trigonal Sc2Rh3In (P-3m1); r2SCAN (remark: metallic, and in good metals electrons carry most of the heat); electronic thermal conductivity LσT at room temperature (Wiedemann–Franz): 42 W/(m K); ratio of bulk modulus to shear modulus: 2.18; P-wave velocity VP: 5.45 km/s; transverse elastic wave velocity vt: 2.91 km/s; mean sound speed: 3.25 km/s; θD: 380 K; lower limit of lattice thermal conductivity: 0.97 W/(m K)
orthorhombic ScNiGa2 (Cmcm); r2SCAN (remark: metallic, and in good metals electrons carry most of the heat); electronic thermal conductivity LσT at room temperature (Wiedemann–Franz): 38 W/(m K); ratio of bulk modulus to shear modulus: 1.72; P-wave velocity VP: 5.66 km/s; transverse elastic wave velocity vt: 3.24 km/s; mean sound speed: 3.60 km/s; θD: 431 K; lower limit of lattice thermal conductivity: 1.1 W/(m K)
tetragonal LaRhGe3 (I4mm); r2SCAN (remark: metallic, and in good metals electrons carry most of the heat); electronic thermal conductivity LσT at room temperature (Wiedemann–Franz): 29 W/(m K); ratio of bulk modulus to shear modulus: 2.06; P-wave velocity VP: 4.75 km/s; transverse elastic wave velocity vt: 2.58 km/s; mean sound speed: 2.88 km/s; θD: 316 K; lower limit of lattice thermal conductivity: 0.75 W/(m K); vs observed: Debye temperature = 296 K (tetragonal BaNiSn3-type, calorimetric, heat capacity)
cubic BaPdGe (P2_13); r2SCAN (remark: metallic, and in good metals electrons carry most of the heat); carrier thermal conductivity LσT at room temperature calculated with PBEsol: 14 W/(m K); ratio of bulk modulus to shear modulus: 2.90; P-wave velocity VP: 3.69 km/s; transverse elastic wave velocity vt: 1.79 km/s; mean sound speed: 2.02 km/s; θD: 202 K; lower limit of lattice thermal conductivity: 0.46 W/(m K)
tetragonal MgTiCuIn (P4mm); r2SCAN (remark: metallic, and in good metals electrons carry most of the heat); electronic thermal conductivity LσT at room temperature (Wiedemann–Franz): 17 W/(m K); ratio of bulk modulus to shear modulus: 1.80; P-wave velocity VP: 4.91 km/s; transverse elastic wave velocity vt: 2.77 km/s; mean sound speed: 3.08 km/s; θD: 353 K; lower limit of lattice thermal conductivity: 0.86 W/(m K)
tetragonal YB2C2 (I4/mcm); r2SCAN (remark: metallic, and in good metals electrons carry most of the heat); electronic thermal conductivity LσT at room temperature (Wiedemann–Franz): 49 W/(m K); ratio of bulk modulus to shear modulus: 1.49; P-wave velocity VP: 8.92 km/s; transverse elastic wave velocity vt: 5.31 km/s; mean sound speed: 5.88 km/s; θD: 806 K; lower limit of lattice thermal conductivity: 2.3 W/(m K); vs observed: YB2C2 (P4/mbm): Debye temperature = 680 K (polycrystal, calorimetric, T^3 term of the heat capacity)
orthorhombic NbVMo6 (Amm2); r2SCAN (remark: metallic, and in good metals electrons carry most of the heat); electronic thermal conductivity LσT at room temperature (Wiedemann–Franz): 140 W/(m K); ratio of bulk modulus to shear modulus: 2.27; P-wave velocity VP: 6.46 km/s; transverse elastic wave velocity vt: 3.40 km/s; mean sound speed: 3.80 km/s; θD: 453 K; lower limit of lattice thermal conductivity: 1.2 W/(m K)
YRhInGa4 (P4/mmm); r2SCAN (remark: metallic, and in good metals electrons carry most of the heat); electronic thermal conductivity LσT at room temperature (Wiedemann–Franz): 49 W/(m K); ratio of bulk modulus to shear modulus: 1.92; P-wave velocity VP: 4.64 km/s; transverse elastic wave velocity vt: 2.57 km/s; mean sound speed: 2.87 km/s; θD: 321 K; lower limit of lattice thermal conductivity: 0.77 W/(m K)
orthorhombic GdRu2B2 (Fddd); r2SCAN (remark: metallic, and in good metals electrons carry most of the heat); carrier thermal conductivity LσT at room temperature calculated with PBEsol: 14 W/(m K); ratio of bulk modulus to shear modulus: 3.20; P-wave velocity VP: 5.52 km/s; transverse elastic wave velocity vt: 2.59 km/s; mean sound speed: 2.92 km/s; θD: 357 K; lower limit of lattice thermal conductivity: 1.0 W/(m K)
hexagonal Hf2TaInC2 (P6_3/mmc); r2SCAN (remark: metallic, and in good metals electrons carry most of the heat); electronic thermal conductivity LσT at room temperature (Wiedemann–Franz): 42 W/(m K); ratio of bulk modulus to shear modulus: 1.43; P-wave velocity VP: 5.22 km/s; transverse elastic wave velocity vt: 3.14 km/s; mean sound speed: 3.47 km/s; θD: 417 K; lower limit of lattice thermal conductivity: 1.0 W/(m K)
L21 Co2MnSn, 300 K; r2SCAN (remark: metallic, and in good metals electrons carry most of the heat; the lattice part leaves out scattering by electrons, so may be too high); carrier thermal conductivity LσT at room temperature calculated with PBEsol: 90 W/(m K); phonon thermal conductivity: 19 W/(m K); isotope-pure lattice thermal conductivity (LTC): 20 W/(m K); phonon thermal conductivity for a grain size of 100 nm: 14 W/(m K); lattice heat diffusivity: 6.7 mm²/s; volumetric heat capacity at constant volume: 2.91 MJ/(m³ K); heat-capacity-weighted relative anharmonic linewidth (% of phonon frequency): 0.48
PdAl3 (P21/m); r2SCAN (remark: metallic, and in good metals electrons carry most of the heat); electronic thermal conductivity LσT at room temperature (Wiedemann–Franz): 62 W/(m K); ratio of bulk modulus to shear modulus: 2.78; P-wave velocity VP: 5.79 km/s; transverse elastic wave velocity vt: 2.85 km/s; mean sound speed: 3.20 km/s; θD: 382 K; lower limit of lattice thermal conductivity: 1.0 W/(m K)
HfRh4Zn2Al (P4/mmm); r2SCAN (remark: metallic, and in good metals electrons carry most of the heat); electronic thermal conductivity LσT at room temperature (Wiedemann–Franz): 95 W/(m K); ratio of bulk modulus to shear modulus: 2.17; P-wave velocity VP: 5.47 km/s; transverse elastic wave velocity vt: 2.92 km/s; mean sound speed: 3.26 km/s; θD: 402 K; lower limit of lattice thermal conductivity: 1.1 W/(m K)
trigonal Mg3Ir2ZnSi2 (P3m1); r2SCAN (remark: metallic, and in good metals electrons carry most of the heat); electronic thermal conductivity LσT at room temperature (Wiedemann–Franz): 76 W/(m K); ratio of bulk modulus to shear modulus: 1.65; P-wave velocity VP: 5.53 km/s; transverse elastic wave velocity vt: 3.21 km/s; mean sound speed: 3.56 km/s; θD: 420 K; lower limit of lattice thermal conductivity: 1.0 W/(m K)
HfRh4Zn2In (P4/mmm); r2SCAN (remark: metallic, and in good metals electrons carry most of the heat); electronic thermal conductivity LσT at room temperature (Wiedemann–Franz): 97 W/(m K); ratio of bulk modulus to shear modulus: 2.36; P-wave velocity VP: 5.08 km/s; transverse elastic wave velocity vt: 2.64 km/s; mean sound speed: 2.96 km/s; θD: 357 K; lower limit of lattice thermal conductivity: 0.95 W/(m K)
monoclinic NbTe2, 300 K; r2SCAN+rVV10 (remark: metallic, and in good metals electrons carry most of the heat; the lattice part leaves out scattering by electrons, so may be too high); Wiedemann-Franz electronic thermal conductivity κel at room temperature in PBEsol with spin-orbit coupling: 7.5 W/(m K); phonon thermal conductivity: 5.1 W/(m K); isotope-pure lattice thermal conductivity (LTC): 5.1 W/(m K); phonon thermal conductivity for a grain size of 100 nm: 3.3 W/(m K); lattice heat diffusivity: 3.4 mm²/s; volumetric heat capacity at constant volume: 1.49 MJ/(m³ K); heat-capacity-weighted relative anharmonic linewidth (% of phonon frequency): 1.1; vs observed: thermal conductivity = 0.019 W/(cm K), or 1.9 W/(m K) (ceramic, 300 K, sintered bar)
orthorhombic TiGaSi (Cmcm); r2SCAN (remark: metallic, and in good metals electrons carry most of the heat); electronic thermal conductivity LσT at room temperature (Wiedemann–Franz): 36 W/(m K); ratio of bulk modulus to shear modulus: 1.39; P-wave velocity VP: 6.76 km/s; transverse elastic wave velocity vt: 4.10 km/s; mean sound speed: 4.53 km/s; θD: 547 K; lower limit of lattice thermal conductivity: 1.4 W/(m K)
monoclinic Y3Se2S2 (C2/m); r2SCAN+rVV10 (remark: metallic, and in good metals electrons carry most of the heat); carrier thermal conductivity LσT at room temperature calculated with PBEsol: 21 W/(m K); ratio of bulk modulus to shear modulus: 1.54; P-wave velocity VP: 4.83 km/s; transverse elastic wave velocity vt: 2.85 km/s; mean sound speed: 3.15 km/s; θD: 318 K; lower limit of lattice thermal conductivity: 0.67 W/(m K)
tetragonal Ir3Pt (P4/mmm); r2SCAN (remark: metallic, and in good metals electrons carry most of the heat); electronic thermal conductivity LσT at room temperature (Wiedemann–Franz): 90 W/(m K); ratio of bulk modulus to shear modulus: 1.92; P-wave velocity VP: 5.15 km/s; transverse elastic wave velocity vt: 2.85 km/s; mean sound speed: 3.18 km/s; θD: 388 K; lower limit of lattice thermal conductivity: 1.0 W/(m K)
tetragonal MgWPd6 (P4/mmm); r2SCAN (remark: metallic, and in good metals electrons carry most of the heat); electronic thermal conductivity LσT at room temperature (Wiedemann–Franz): 19 W/(m K); ratio of bulk modulus to shear modulus: 2.07; P-wave velocity VP: 5.15 km/s; transverse elastic wave velocity vt: 2.79 km/s; mean sound speed: 3.12 km/s; θD: 377 K; lower limit of lattice thermal conductivity: 0.99 W/(m K)
Mg2ZrIn (P4/mmm); r2SCAN (remark: metallic, and in good metals electrons carry most of the heat); electronic thermal conductivity LσT at room temperature (Wiedemann–Franz): 43 W/(m K); ratio of bulk modulus to shear modulus: 1.48; P-wave velocity VP: 5.21 km/s; transverse elastic wave velocity vt: 3.10 km/s; mean sound speed: 3.44 km/s; θD: 368 K; lower limit of lattice thermal conductivity: 0.82 W/(m K)
tetragonal V3Cu2 (I4/mmm); r2SCAN (remark: metallic, and in good metals electrons carry most of the heat); electronic thermal conductivity LσT at room temperature (Wiedemann–Franz): 20 W/(m K); ratio of bulk modulus to shear modulus: 2.22; P-wave velocity VP: 5.81 km/s; transverse elastic wave velocity vt: 3.08 km/s; mean sound speed: 3.44 km/s; θD: 438 K; lower limit of lattice thermal conductivity: 1.2 W/(m K)
orthorhombic SmPtGe (Pnma); r2SCAN (remark: metallic, and in good metals electrons carry most of the heat); electronic thermal conductivity LσT at room temperature (Wiedemann–Franz): 14 W/(m K); ratio of bulk modulus to shear modulus: 2.16; P-wave velocity VP: 4.16 km/s; transverse elastic wave velocity vt: 2.23 km/s; mean sound speed: 2.49 km/s; θD: 272 K; lower limit of lattice thermal conductivity: 0.65 W/(m K)
tetragonal BaSrCa2Cu (P4/mmm); r2SCAN (remark: metallic, and in good metals electrons carry most of the heat); electronic thermal conductivity LσT at room temperature (Wiedemann–Franz): 17 W/(m K); ratio of bulk modulus to shear modulus: 1.55; P-wave velocity VP: 3.46 km/s; transverse elastic wave velocity vt: 2.04 km/s; mean sound speed: 2.26 km/s; θD: 192 K; lower limit of lattice thermal conductivity: 0.34 W/(m K)
monoclinic Y5Ru2 (C2/c); r2SCAN (remark: metallic, and in good metals electrons carry most of the heat); electronic thermal conductivity LσT at room temperature (Wiedemann–Franz): 4.2 W/(m K); ratio of bulk modulus to shear modulus: 2.31; P-wave velocity VP: 4.09 km/s; transverse elastic wave velocity vt: 2.14 km/s; mean sound speed: 2.39 km/s; θD: 240 K; lower limit of lattice thermal conductivity: 0.53 W/(m K)
Au2SnSb (P4/mmm); r2SCAN (remark: metallic, and in good metals electrons carry most of the heat); electronic thermal conductivity LσT at room temperature (Wiedemann–Franz): 65 W/(m K); ratio of bulk modulus to shear modulus: 4.53; P-wave velocity VP: 3.13 km/s; transverse elastic wave velocity vt: 1.29 km/s; mean sound speed: 1.46 km/s; θD: 153 K; lower limit of lattice thermal conductivity: 0.39 W/(m K)
hexagonal LaRh3B2 (P6/mmm); r2SCAN (remark: metallic, and in good metals electrons carry most of the heat); electronic thermal conductivity LσT at room temperature (Wiedemann–Franz): 23 W/(m K); ratio of bulk modulus to shear modulus: 2.18; P-wave velocity VP: 5.97 km/s; transverse elastic wave velocity vt: 3.19 km/s; mean sound speed: 3.56 km/s; θD: 444 K; lower limit of lattice thermal conductivity: 1.2 W/(m K); vs observed: Debye temperature = 518 K (hexagonal kagome-layered structure, calorimetric, heat capacity)
tetragonal ScMgPd2 (P4/mmm); r2SCAN (remark: metallic, and in good metals electrons carry most of the heat); electronic thermal conductivity LσT at room temperature (Wiedemann–Franz): 85 W/(m K); ratio of bulk modulus to shear modulus: 2.92; P-wave velocity VP: 4.78 km/s; transverse elastic wave velocity vt: 2.32 km/s; mean sound speed: 2.61 km/s; θD: 303 K; lower limit of lattice thermal conductivity: 0.80 W/(m K)
tetragonal ZrIr2Pt (P4/mmm); r2SCAN (remark: metallic, and in good metals electrons carry most of the heat); electronic thermal conductivity LσT at room temperature (Wiedemann–Franz): 85 W/(m K); ratio of bulk modulus to shear modulus: 1.68; P-wave velocity VP: 5.28 km/s; transverse elastic wave velocity vt: 3.04 km/s; mean sound speed: 3.37 km/s; θD: 401 K; lower limit of lattice thermal conductivity: 1.0 W/(m K)
tetragonal CaPd2Au4 (I4/mmm); r2SCAN (remark: metallic, and in good metals electrons carry most of the heat); electronic thermal conductivity LσT at room temperature (Wiedemann–Franz): 60 W/(m K); ratio of bulk modulus to shear modulus: 3.61; P-wave velocity VP: 3.58 km/s; transverse elastic wave velocity vt: 1.61 km/s; mean sound speed: 1.82 km/s; θD: 204 K; lower limit of lattice thermal conductivity: 0.54 W/(m K)
monoclinic Ga2Ti7O6 (C2/m), 300 K; r2SCAN (remark: metallic, and in good metals electrons carry most of the heat; the lattice part leaves out scattering by electrons, so may be too high); electronic thermal conductivity LσT at room temperature (Wiedemann–Franz): 6.8 W/(m K); lattice thermal conductivity along the a axis: 9.3 W/(m K); κL,b: 14 W/(m K); lattice thermal conductivity along the c axis: 9.4 W/(m K)
tetragonal YScSn (P4/nmm); r2SCAN (remark: metallic, and in good metals electrons carry most of the heat); electronic thermal conductivity LσT at room temperature (Wiedemann–Franz): 13 W/(m K); ratio of bulk modulus to shear modulus: 1.51; P-wave velocity VP: 4.94 km/s; transverse elastic wave velocity vt: 2.93 km/s; mean sound speed: 3.24 km/s; θD: 324 K; lower limit of lattice thermal conductivity: 0.68 W/(m K)